Simulation summary

* Sr(IO3)2 (C2/c): DFT (r2SCAN) volume per atom 17.6 Å³ per atom; vs experiment: Sr(IO3)2 (P-1): volume 16.06 Å³/atom (296 K, diffraction)
* LaPtInSn₂ (P4/nmm, no. 129): DFT (PBEsol) volume per atom 24.9 Å³ per atom
* Ta2Si (I4/mcm), at 8 GPa: PET-OMAD-S (machine-learned potential) volume per atom 15.2 Å³ per atom
* β-cristobalite SiO₂ (I4̄2d, no. 122): rigid-ion Morse (force field) (remark: doubtful) volume per atom 17.0 Å³ per atom; vs experiment: SiO2 (P3221): volume 12.54 Å³/atom (diffraction)
* Co4HfZrSi4 (Cmmm): DFT (PBE) volume per atom 13.4 Å³ per atom
* Rb₂CrF₆ (P3̄m1, no. 164): DFT (PBE) volume per atom 17.0 Å³ per atom; vs experiment: Rb2CrF6 (Fm-3m): volume 17.20 Å³/atom (diffraction)
* BN (Imm2, no. 44): DFT (r2SCAN) volume per atom 16.1 Å³ per atom; vs experiment: BN (F-43m): volume 5.91 Å³/atom (diffraction)
* MgAl2O4 spinel (Fd-3m): TPSS volume per atom 9.6 Å³ per atom; vs experiment: volume 9.45 Å³/atom (diffraction)
* ZrWN (P3m1, no. 156): WC volume per atom 13.8 Å³ per atom
* TiSb2 (I4/mcm), +1% biaxial strain in the (001) plane: PET-OMat-S (machine-learned potential) volume per atom 22.3 Å³ per atom; vs experiment: unstrained TiSb2 (I4/mcm): volume 21.51 Å³/atom (293 K, diffraction)
* Co2S3 (R-3c): DFT (r2SCAN) volume per atom 13.9 Å³ per atom
* cubic BaF2 (Fm-3m), -2.4% uniaxial strain along [001]: PET-OMat-S+D3(BJ) (machine-learned potential) volume per atom 20.1 Å³ per atom; vs experiment: unstrained BaF2 (Fm-3m): volume 19.86 Å³/atom (diffraction)
* GeH₂I₂ (Fmm2, no. 42): r2SCAN+rVV10 volume per atom 26.4 Å³ per atom
* RbGeH₃ (R3m, no. 160): DFT (r2SCAN) volume per atom 21.0 Å³ per atom
* BaNd₂NiO₅ (Immm, no. 71): DFT (PBE) volume per atom 15.1 Å³ per atom; vs experiment: volume 14.70 Å³/atom (diffraction)
* MAX-phase Ti₂CGa: DFT (PBEsol) volume per atom 13.3 Å³ per atom
* Na4Br3F (Pm-3m): PET-OMAD-S (machine-learned potential) volume per atom 23.6 Å³ per atom
* ZrVC₂ (R3m, no. 160): MACE-MPA-0 (machine-learned potential) volume per atom 13.8 Å³ per atom
* InNb₂HTe₄ (R3m, no. 160): DFT (PBE) volume per atom 25.5 Å³ per atom
* GdRhF₆ (R3̄, no. 148): DFT (PBE) volume per atom 17.3 Å³ per atom
* zinc-blende ZnSe (F-43m), at 0.5 GPa: Stillinger-Weber (force field) volume per atom 22.6 Å³ per atom; vs experiment: ZnSe (F-43m) at ambient pressure: volume 22.55 Å³/atom (diffraction)
* Hf2NbO5N (Pc): hybrid DFT (HSE06) volume per atom 11.2 Å³ per atom
* LaIr2B (Cmcm): DFT (r2SCAN) volume per atom 16.6 Å³ per atom
* BaLaCd2Ge2 (P-3m1): DFT (r2SCAN) volume per atom 28.2 Å³ per atom
* Rb₃VBr₃Cl₂ (P6₃/mcm, no. 193): r2SCAN+U volume per atom 30.9 Å³ per atom
* B1 HfC: DFT (LDA) volume per atom 12.0 Å³ per atom
* LuMg3 (C2/m), no spin: DFT (r2SCAN) volume per atom 24.2 Å³ per atom
* WMoCl4F2 (Cm): r2SCAN+rVV10 volume per atom 20.1 Å³ per atom
* VCoB₂ (Amm2, no. 38), spin polarization neglected: DFT (r2SCAN) volume per atom 8.4 Å³ per atom
* Cs₂NiP (P2₁/m, no. 11): DFT (PBEsol) volume per atom 40.2 Å³ per atom
* Rb₂Au₃Tl (Pmma, no. 51): DFT (r2SCAN) volume per atom 29.7 Å³ per atom; vs experiment: volume 28.76 Å³/atom (293 K, diffraction)
* Nb₅As₂I₈ (C2/m, no. 12): r2SCAN+rVV10 volume per atom 31.5 Å³ per atom